First-principles data

Q: What does r2SCAN+rVV10 give for AlTeI (space group Pnnm)?
A: The density-of-states mass of the electrons is 1.59 mₑ, the electron mass in the lightest direction is 0.14 mₑ, the electron mass in the heaviest direction is 22.26 mₑ, the electrons' distance to the next band at their edge is 0.01 eV, the density-of-states mass of the holes is 1.58 mₑ and the hole mass in the lightest direction is 0.39 mₑ.

Q: What does r2SCAN meta-GGA give for triclinic Li2Sr6Cr2ON8 (space group P-1, No. 2)?
A: The volume is 15.1 Å³/atom.
When it is measured, the volume is 15.15 Å³/atom (diffraction).

Q: What does r2SCAN meta-GGA give for Li5NbSi2O9·H2O (space group P1)?
A: The volume is 9.4 Å³/atom.

Task: estimate the HSE06 hybrid DFT result for MgMnBr5 (space group P1).
Answer: calculated least direct gap 1.33 eV

Q: What does DFT (PBE) give for AlGa3N4 (space group P-43m)?
A: The static permittivity is 10.2.

Q: What does DFT (PBE) give for antiperovskite MgCNi3 (biaxially strained by -1% in the (001) plane)?
A: The density of states within about 0.2 eV of the Fermi level is 0.872 states/eV per atom, the energy relative to the unstrained cell is 2.506 meV/atom and the mean in-plane stress, positive in tension is -3.683 GPa.

Q: What does DFT (PBEsol) give for zinc-blende BP (space group F-43m, No. 216) (biaxially strained by +1.5% in the (001) plane)?
A: The shear modulus (Hill average) is 157.9 GPa, the Young's modulus (Hill average) is 353.7 GPa, the energy relative to the unstrained cell is 6.073 meV/atom, the mean in-plane stress, positive in tension is 5.541 GPa and the Poisson's ratio (Hill average) is 0.120.
When unstrained BP (F-43m) is measured, the shear modulus is 136 GPa, the Young's modulus is 324 GPa and the Poisson's ratio is 0.19.

Q: What does r2SCAN meta-GGA give for CsInO2 (space group Pna21)?
A: The electronic permittivity by r2SCAN is 3.49.